r2SCAN+rVV10 gives rhombohedral Br₈NpTlZn₂ (No. 148) a calculated band gap of 1.91 eV. r²SCAN predicts that hexagonal AlLuSn (No. 187) has a calculated band gap of 0.00 eV. DD-r2SCANH predicts that tetragonal BeMgS₂ (No. 122) has a calculated band gap of 4.98 eV. evGW@r2SCAN gives tetragonal GeLi₂Se₄Sn (No. 121) a calculated band gap of 2.14 eV. r²SCAN predicts that cubic CoInTi₂ (No. 216) (remark: doubtful) has a calculated band gap of 0.00 eV. HSE06+D3(BJ) gives NbSn2Se2S4 (C2/m) (+1.5% biaxial strain in the (001) plane, other dimensions held) a calculated band gap of 0.00 eV. HSE06 predicts that cubic HfS₈Y₆ (No. 225) has a calculated band gap of 0.00 eV. LDA gives HfPt2SSe5 (P3m1) (remark: doubtful: the gap is so narrow that the bands may be crossed or inverted) a calculated band gap of 0.10 eV. HSE06 gives tetragonal AcF₈LaLi₂ (No. 82) a calculated band gap of 9.55 eV. HSE06 gives triclinic I₂O₁₅S₄ (No. 1) a calculated band gap of 3.74 eV. HSE06 gives tetragonal Hg₃SeTe₂ (No. 119) (-2.25% uniaxial strain along [100]) a calculated band gap of 0.00 eV. r²SCAN predicts that orthorhombic IrNi₃ (No. 65) has a calculated band gap of 0.00 eV. PBEsol predicts that the (001) orthorhombic AuIn surface (No. 63) (12.8 Å film) has a calculated band gap of 0.00 eV. In experiments on bulk AuIn (phase not stated), the band gap is 0 eV (a metal, no gap). r²SCAN predicts that orthorhombic Ag₂BS₄Sb (No. 31) has a calculated band gap of 1.35 eV. HSE06 predicts that rock-salt BiHo (remark: 4f levels left out) has a calculated band gap of 0.00 eV. Measurements on BiHo (Fm-3m) find a band gap of 0 eV (metallic, no gap). r2SCAN+rVV10 predicts that orthorhombic Ge₂IrRu (No. 26) has a calculated band gap of 0.00 eV. HSE06 gives trigonal AuInNiSn (No. 156) (+0.75% biaxial strain in the (11-20) plane) a calculated band gap of 0.00 eV. HSE06 predicts that SnPt3S8 (C2/m) has a calculated band gap of 1.48 eV. HISS gives orthorhombic CdCu₂GeS₄ (on the r2SCAN structure) a calculated band gap of 2.22 eV. Experiment gives it a band gap of 2.05 eV (orthorhombic). HSE06 predicts that orthorhombic AsCdSb (No. 24) has a calculated band gap of 0.46 eV. GFN1-xTB (tight binding) gives tetragonal CSi (No. 136) (+1.6% biaxial strain in the (001) plane, other dimensions held) a calculated band gap of 2.98 eV. Experimentally, unstrained CSi (α, P63mc) has a band gap of 2.99 eV (300 K). DSH gives monoclinic Ag₂BaSSe₃Si (No. 8) a calculated band gap of 2.02 eV. HSE06 gives monoclinic Al₄Ga₃InN₆P₂ (No. 8) a calculated band gap of 0.72 eV. GW (G₀W₀@HSE06) gives rhombohedral ordered KI₁.₅Cl₀.₅ (No. 166) a calculated band gap of 4.16 eV. r2SCAN+U+rVV10 gives monoclinic BaBr₆Mn (No. 15) a calculated band gap of 0.34 eV. optB88-vdW gives tetragonal SiTi (No. 123) a calculated band gap of 0.00 eV. Experimentally, SiTi (Pnma) has a band gap of 0 eV (metallic, no gap). HSE06 gives triclinic LiNpO₆V (No. 2) a calculated band gap of 3.61 eV. HSE06 predicts that tetragonal La₂PdPt₃Sb₄ (No. 115) has a calculated band gap of 0.00 eV. r2SCAN+rVV10 predicts that orthorhombic AsNbNi (No. 62) has a calculated band gap of 0.00 eV. SCAN predicts that NaAg4Br5 (I4/mmm) (+1.6% biaxial strain in the (001) plane, other dimensions held) has a calculated band gap of 1.40 eV. HSE06 gives orthorhombic AlGaN₃Sc (No. 44) a calculated band gap of 2.92 eV. HSE06 predicts that Ca2ZnRhO6 (C2/m) has a calculated band gap of 1.23 eV.